{"formula": "intermetallic ZrAu8", "sg": "I4/mmm", "xc": "r²SCAN", "mean atomic volume [Å³ per atom]": 18.0}
{"formula": "Cu2MgGeSe4", "sg": "I-42m", "xc": "r²SCAN", "density ρ [g/cm³]": 4.96, "E_hull (compound itself excluded from the hull) [meV/atom]": 18, "cohesion energy [eV/atom]": 3.52}
{"formula": "CuBSe2", "sg": "Pna21", "xc": "r²SCAN", "average Bader volume per Cu atom [Å^3]": 14.1, "average Bader volume per B atom [Å^3]": 7.2, "average Bader volume per Se atom [Å^3]": 23.3}
{"formula": "sodium thallium gallium chloride (NaTlGa2Cl8)", "sg": "R-3", "xc": "r2SCAN+rVV10", "mean atomic volume [Å³ per atom]": 26.0}
{"formula": "neodymium iron antimonide (NdFe4Sb12)", "sg": "Im-3", "case": "(111) surface plane, terminated by half a plane of Fe, with 3 Sb beneath", "xc": "r²SCAN", "work function Φ [eV]": 4.33}
{"formula": "MnPo", "sg": "P63/mmc", "xc": "r²SCAN", "computed band-gap energy [eV]": 0.69}
{"formula": "tantalum palladium silicide (TaPdSi)", "sg": "P-62m", "xc": "LDA", "computed band-gap energy [eV]": 0.00}
{"formula": "amorphous Ge–Sb–Te (25 at.% Ge, 20 at.% Sb and 55 at.% Te)", "xc": "r2SCAN+rVV10", "remark": "a learned potential made the glass; this method failed its lab check; its conductivities tend to be low", "AF thermal conductivity at 100 K [W m⁻¹ K⁻¹]": 0.145, "AF thermal conductivity at 150 K [W m⁻¹ K⁻¹]": 0.151, "AF thermal conductivity at 200 K [W m⁻¹ K⁻¹]": 0.153, "AF thermal conductivity at 250 K [W m⁻¹ K⁻¹]": 0.154, "AF thermal conductivity at 400 K [W m⁻¹ K⁻¹]": 0.155, "AF thermal conductivity at 500 K [W m⁻¹ K⁻¹]": 0.155}
{"formula": "AgIn2PSe2", "sg": "I-4m2", "xc": "r2SCAN+rVV10", "highest principal lattice thermal conductivity (LTC) at 300 K from an r2SCAN phonon BTE calculation [W m⁻¹ K⁻¹]": 1.63}
{"formula": "TbFeO3", "sg": "Pnma", "observed": "bulk modulus = 181 GPa (orthorhombic perovskite, powder, synchrotron XRD in diamond anvil cell)", "xc": "r2SCAN+U", "bulk modulus K [GPa]": 196}
{"formula": "C20H18N4O15P2V4", "sg": "P-1", "xc": "r2SCAN+rVV10", "hull distance [meV/atom]": 179, "cohesion energy [eV/atom]": 5.38, "density ρ [g/cm³]": 2.10}
{"formula": "barium calcium cobalt oxide (BaCaCoO4)", "sg": "P21/m", "xc": "r2SCAN+U", "electron effective mass mn* (density of states) [m_0]": 28, "effective density of states in the conduction band at 300 K [cm⁻³]": 3.8e+21, "ΔE to next CB (same spin) [eV]": 0.00, "effective mass of a hole (m*h) [m_0]": 27, "hole density-of-states effective mass [m_0]": 19, "VB effective density of states at 300 K [cm⁻³]": 2e+21}